r2SCAN+rVV10 run on 3R-MoTe2 finished: Mo root mean square displacement (1D RMSD) at 298 K = 0.080 Å, Te root mean square displacement (1D RMSD) at 298 K = 0.085 Å
HSE06 run on wurtzite AlN, (Ga_Al–Ti_Al) defect complex finished: total magnetisation (charge state +1) = 0 Bohr magnetons, total magnetisation (charge state 0) = 1 Bohr magnetons, total magnetisation (charge state -1) = 2 Bohr magnetons
r2SCAN run on AuAgSe (Cmcm) finished: me* = 0.30 mₑ
r2SCAN run on InRhNiMg (F-43m) finished: magnetization = 0.050 T, spin polarisation at the Fermi level = 33 %
r2SCAN run on orthorhombic OsB2 finished: electron-phonon coupling parameter = 0.484, electron mean free path at 300 K = 6.887 nm [expt.: electron–phonon coupling constant 0.5 (by McMillan's formula, inverted McMillan formula)]
r2SCAN run on Cu6MgGe2 (P4/mmm) finished: main component Vzz of the EFG tensor at Mg = -0.17 ×10²¹ V/m², EFG asymmetry parameter η at the Mg site = 0.00, magnitude of e²qQ/h at the Mg site = 0.806 MHz, max. NQR freq. (Mg) = 0.242 MHz, main component Vzz of the EFG tensor at Ge = 3.78 ×10²¹ V/m², EFG asymmetry parameter η at the Ge site = 0.00
GW (G0W0 from r2SCAN) run on ZnCa2Ge2O7 (P-421m) finished: theoretical smallest direct band-gap energy Eg,dir = 5.97 eV, spectral weight of the quasiparticle peak at the VBM = 0.79, Z(CBM) = 0.85, bandgap calculated with spin–orbit coupling (SOC) = 5.97 eV, theoretical SOC-corrected minimum direct gap = 5.97 eV
r2SCAN run on Al4Rh2LaSr (Amm2) finished: unscreened Drude ħω_p = 3.64 eV, smallest principal Drude plasma energy ħω_p = 3.03 eV, lowest bulk plasmon energy = 13.69 eV, localized surface plasmon resonance quality factor −ε1/ε2 at 633 nm = 0.23, solar absorptance of an opaque sample = 42 %, visible light transmission (VLT) through a 10 nm film = 37 %
r2SCAN run on MoTa (Pmmm), (001) surface plane, 11.4 Å film finished: average distance from each atom to its closest neighbor = 2.723 Å, slab thickness between the outermost nuclei = 9.206 Å, separation of the closest pair of atoms = 2.662 Å
r2SCAN with HSE06 band edges run on Rb2In2Te6O16 (P-1), O_i, in the growth that favours it most (remark: further charges may be stable) finished: E_form (EF at midgap) = 1.76 eV
r2SCAN run on AlFe10B3 (Fm-3m), (111) surface plane finished: work function = 4.06 eV
r2SCAN run on MgY3N (Pm-3m) finished: lightness (L*) = 73, CIE a* = -2, yellowness (b*) = 0.00, C* = 2
r2SCAN run on Au3Sn2Bi (P21/m) finished: ⟨q_Bader⟩(Au) = -0.68 e, ⟨q_Bader⟩(Sn) = 0.75 e, ⟨q_Bader⟩(Bi) = 0.56 e
PBEsol run on ZrRhAl5 (P4/mmm) finished: lowest zone-centre optic mode frequency (negative when imaginary) = 148.7 cm^-1, 300 K lattice-scattering resistivity in the basal plane = 10.37 μΩ cm, 300 K lattice-scattering resistivity along c = 16.38 μΩ cm, electron-phonon coupling parameter = 0.306, electron mean free path at 300 K = 13.39 nm
r2SCAN run on GaAlSrPo4 (I222) finished: me* = 0.22 mₑ
r2SCAN run on AlGa2ZnY (I-4m2) finished: average Bader volume of Y = 16.9 Å³, average Bader volume of Zn = 16.9 Å³, average Bader volume of Ga = 23.6 Å³, average Bader volume of Al = 10.8 Å³
HSE06 run on AuLaBaO3 (Cmcm) finished: theoretical smallest direct band-gap energy Eg,dir = 3.64 eV, bandgap calculated with spin–orbit coupling (SOC) = 3.38 eV, theoretical SOC-corrected minimum direct gap = 3.50 eV
r2SCAN+rVV10 run on IrLa4Te2Se (P2/m) finished: C11 = 89.4 GPa, C12 = 44.4 GPa, C13 = 43.6 GPa, C22 = 107 GPa, C23 = 50.0 GPa, C33 = 95.4 GPa
HSE06 run on SnNiBi2O6 (P21/c) finished: maximum absolute site-projected moment within Ni spheres = 1.73 Bohr magnetons
r2SCAN run on SnPtMg3 (C2/m) finished: plasma frequency ωp = 5.29 eV, √⟨v_F²⟩ = 8.28 ×10⁵ m/s, interconnect figure of merit ρλ = 15.5 ×10⁻¹⁶ Ω m², ωp,min = 3.68 eV, ħω_p (max) = 6.62 eV, resistivity–mean free path product along the best axis = 10.7 ×10⁻¹⁶ Ω m²
r2SCAN+U+rVV10 run on MnNaK2Br5 (Cmc21) finished: average volume per atom = 29.7 Å3/atom
r2SCAN+rVV10 shifted to the HSE06 gap run on C10H22Br2N2 (C2/c) finished: refractive index for 589 nm light polarised parallel to the c-axis = 1.64, RI (589 nm, ⊥ bc plane) = 1.65, b-axis refractive index at 589 nm = 1.68
r2SCAN+rVV10 run on P-6m2 WC(10-10) on a P-3m1 La2O3(01-11) substrate, lattice match 3 finished: shortest interatomic distance across the interface = 1.38 Å, interfacial dipole shift = 2.01 eV
r2SCAN+U run on Sr2CoScO5 (P21) finished: electron DOS effective mass = 22 mₑ, Nc at 300 K = 2.5e+21 cm⁻³, separation between the lowest conduction band and the next one of the same spin = 0.00 eV, effective hole mass = 10 mₑ, hole density-of-states effective mass = 16 mₑ, effective density of states in the valence band at 300 K = 1.5e+21 cm⁻³